Task: estimate the HSE06 result for LaCuO3 (Pm-3m).
Answer: size of the largest magnetic moment inside any copper atomic sphere 0.98 μ_B

Task: estimate the r2SCAN result for Mg5InSn2 (Immm).
Answer: R(450 nm) 75 %, R(550 nm) 73 %, R(633 nm) 73 % and R(650 nm) 73 %

Experimentally, the interface of TiO2 with Sb2Se3 has a conduction band offset of 0.74 eV (Sb2Se3's edge is the higher, film, from valence band offset and separately derived band gaps, HAXPES Kraut method).
Q: What does r2SCAN+rVV10 with HSE06 band edges give for Pnma Sb2Se3(100) on I41/amd TiO2(112) (remark: this method missed its lab check)?
A: The valence-band edge of Sb2Se3 above that of TiO2 is 2.75 eV and the conduction-band edge of Sb2Se3 above that of TiO2 is 0.50 eV.

Task: estimate the HSE06+SOC result for BaYCuSeS2 (Cmcm).
Answer: intrinsic Seebeck coefficient at 900 K -347 uV/K

Task: estimate the optB88-vdW result for Hf3FeCo2 (P4/mmm).
Answer: D(E) averaged from about 0.2 eV below to about 0.2 eV above EF 0.930 states/eV per atom, spin polarisation near the Fermi level 2.78 % and highest spin moment of any atom 0.438 μ_B

Q: What does r2SCAN give for AgPbPuO5 (C2/c)?
A: The energy above the hull (EAH) is 67 meV atom⁻¹, the atomization energy per atom is 4.57 eV per atom, the volumetric mass density is 7.88 g cm⁻³ and the formation energy with SOC is -1.700 eV per atom.

Q: What does r2SCAN+rVV10 give for Tl2S5 (thallium pentasulfide) (P2_12_12_1)?
A: The c-axis hole mass mh,c is 1.9 m0, the hole effective mass along the b axis is 2.1 m0 and the hole effective mass along a is 6.2 m0.

As measured, LuCl3 (monoclinic AlCl3 type, C2/m) has a formation enthalpy of -986 kJ/mol (298 K, calorimetry).
Q: What does r2SCAN0 give for LuCl3 (lutetium chloride) (R-3c)?
A: The formation enthalpy is -2.6 eV per atom.

Q: What does mBEEF give for RbInC2O6 (R-3) (remark: doubtful)?
A: The directionally averaged hole effective mass (harmonic mean) is 4.326 m0.

Task: estimate the HSE06+SOC result for the interface of Si0.78125Ge0.21875 with germanium, (001) orientation, at the in-plane lattice constant of Si0.75Ge0.25.
Answer: conduction-band edge of Ge above that of Si0.78125Ge0.21875 0.370 eV, valence-band edge of Si0.78125Ge0.21875 above that of Ge -0.810 eV, calculated energy gap of Si0.78125Ge0.21875 1.023 eV and calculated energy gap of Ge 0.583 eV

Task: estimate the r2SCAN with HSE06 band edges result for a fluorine atom occupying an oxygen lattice site in ScIn(BO3)2 (R-3) (in the growth regime where the defect forms most readily) (remark: further charges may be stable).
Answer: formation energy E_f of the defect with charge +1 for a Fermi level at the top of the valence band -2.29 eV

Q: What does r2SCAN+U give for Sr16FeV7O32 (P4/mmm)?
A: The volumetric mass density is 5.20 g cm⁻³ and the energy relative to the most stable decomposition products is 22 meV atom⁻¹.

Measurements on C12H25NO5 (P1) find a volume of 8.26 Å³/atom (120 K, diffraction).
Q: What does r2SCAN+rVV10 give for C12H25NO5 (P1)?
A: The atomic volume is 8 A^3/atom.

When La2Mo3O12 (C2/c) is measured, the density is 4.77 g/cm³ (given as specific gravity).
Q: What does r2SCAN give for La2Mo3O12 (lanthanum(III) molybdate) (C2/c)?
A: The energy above the hull (EAH) is 0.0 meV atom⁻¹, the atomization energy per atom is 6.20 eV per atom and the volumetric mass density is 4.87 g cm⁻³.

Task: estimate the r2SCAN result for the (310) surface of Bi2TiO5 (Cmc21) (ending in O over O, from the bulk band edges).
Answer: surface EA 4.0 eV

Q: What does r2SCAN give for YMoN3 (C2/c)?
A: The occupation n_4d per Y atom is 1.3, the centre of gravity of the occupied Y 4d states with respect to the top of the valence band is -2.32 eV, the occupation n_4d per Mo atom is 3.8, the centre of gravity of the occupied Mo 4d states with respect to the top of the valence band is -3.60 eV, the occupation n_2p per N atom is 4.0 and the centre of gravity of the occupied N 2p states with respect to the top of the valence band is -2.19 eV.

Q: What does PBEsol give for NiAu2CuSn2 (Immm) (+0.75% uniaxial strain along [001])?
A: The lowest optical-branch frequency at the BZ center (negative for an imaginary mode) is 52.91 1/cm.

Task: estimate the r2SCAN+U result for FeV(PO4)2F2 (P-1).
Answer: largest phonon frequency in the Brillouin zone 1248 1/cm, highest Γ-point LO phonon wavenumber 1232 1/cm, mean phonon frequency 468 1/cm, Debye temperature from the first moment of the phonon density of states 898 K, largest gap in the phonon spectrum 139 1/cm and zero-point energy 87.1 meV atom⁻¹

Experimentally, HgTe (F-43m) has a surface electron affinity of 5.5 eV.
Task: estimate the HSE06 result for the (11-20) surface of cinnabar-type mercury telluride (top layer Te, then 2 Hg (out of 3 Hg) and Te, from the bulk band edges).
Answer: surface EA 4.4 eV

In the lab, SiP (Cmc21) shows a band gap of 1.71 eV.
Task: estimate the G0W0 and the Wannier-Mott model, for the lowest exciton, which may be dark or indirect result for o-silicon phosphide (cell and ions relaxed in r2SCAN+rVV10) (remark: estimated for the indirect exciton, with the direct one at 2.17 eV, and with the binding by the Wannier–Mott model).
Answer: calculated optical band gap 2.02 eV

Q: What does r2SCAN give for Bi3W2SbO12 (P1)?
A: The calculated Eg (direct) is 2.32 eV and the calculated band gap with SOC is 2.02 eV.

Q: What does r2SCAN give for Ca2Au2Sn (C2/c)?
A: The atomic volume is 24 A^3/atom.

Q: What does r2SCAN+rVV10 shifted to the HSE06 gap give for FrRbH2Cl4 (I422)?
A: The long-wavelength refractive index is 1.62, the ε∞ is 2.63, the index of refraction at 589 nm is 1.64, the long-wavelength birefringence is 0.085, the optical birefringence at 589 nm is 0.091 and the Vd is 48.

Task: estimate the r2SCAN+rVV10 result for AcH2At (P-3m1).
Answer: distance between the nearest actinium and hydrogen atoms 2.49 Å and distance between the nearest hydrogen and astatine atoms 3.44 Å

Task: estimate the r2SCAN+U result for CaCuMg14O16 (Pmmm).
Answer: energy above the hull (EAH) 50 meV atom⁻¹ and volumetric mass density 3.77 g cm⁻³

Q: What does r2SCAN give for NbNiRuPt (Pmmm)?
A: The 44 component of the elastic stiffness tensor in Voigt notation is 177 GPa, the 55 component of the elastic stiffness tensor in Voigt notation is 162 GPa and the 66 component of the elastic stiffness tensor in Voigt notation is 165 GPa.

Task: estimate the r2SCAN result for Sc3AuC (P-6).
Answer: interband contribution to ε2 at 0.5 eV 16, interband contribution to ε2 at 0.75 eV 19, interband contribution to ε2 at 1 eV 22, interband contribution to ε2 at 1.25 eV 32, interband contribution to ε2 at 1.5 eV 22 and interband contribution to ε2 at 2 eV 14

Task: estimate the evGW0@PBEsol result for CO2 (P42/mnm) (at 4 GPa).
Answer: calculated Eg 10.6 eV

Q: What does PBE0 give for FrAuSe (Cmcm) (constrained to the FrAuS lattice)?
A: The calculated Eg is 2.8 eV.

Task: estimate the r2SCAN with HSE06 band edges result for an oxygen atom occupying a nitrogen lattice site in Be2PN3 (Cmc2_1) (on the 8b lattice site at 0.16, 0.17, 0.38) (remark: further charges may be stable).
Answer: full width at half maximum of the emission band at 300 K for hole capture at charge -1 0.84 eV

Task: estimate the r2SCAN+rVV10 result for Cs2GdScS4 (P-3m1).
Answer: atomic volume 27 A^3/atom

Task: estimate the r2SCAN result for AgSnGaF6 (P3) (+3% biaxial strain in the (0001) plane, other dimensions held).
Answer: static k value 28